hexagonal Ca2 Pd6 Si3 in P6̄2m | r2SCAN meta-GGA | formation energy -0.73 eV/atom
hexagonal Ni12 P7 Yb2 in P6̄ | r2SCAN+D4 | formation energy -0.80 eV/atom
orthorhombic B1 C1 Ca2 N1 in Cmcm | r2SCAN meta-GGA | formation energy -0.82 eV/atom
tetragonal Al1 Ga1 V1 Zn1 in I4̄m2, 1/1 SL | HSE06 hybrid DFT (remark: doubtful: it includes the strain energy of another functional's geometry) | formation energy -0.18 eV/atom
hexagonal Ni₃In | DFT (PBEsol) | formation energy -0.09 eV/atom; vs experimental value: formation enthalpy = -46.93 kJ/mol (298.15 K, experimental value quoted from Schmid)
orthorhombic Ga1 La1 Si1 Y1 in Amm2 | SCAN | formation energy -0.78 eV/atom
rhombohedral Ce3 N8 Y5 in R3̄m | r2SCAN meta-GGA | formation energy -1.85 eV/atom
monoclinic Ca9 Se1 Te2 in C2/m | r2SCAN+SOC (remark: doubtful: it includes the strain energy of another functional's geometry) | formation energy -0.89 eV/atom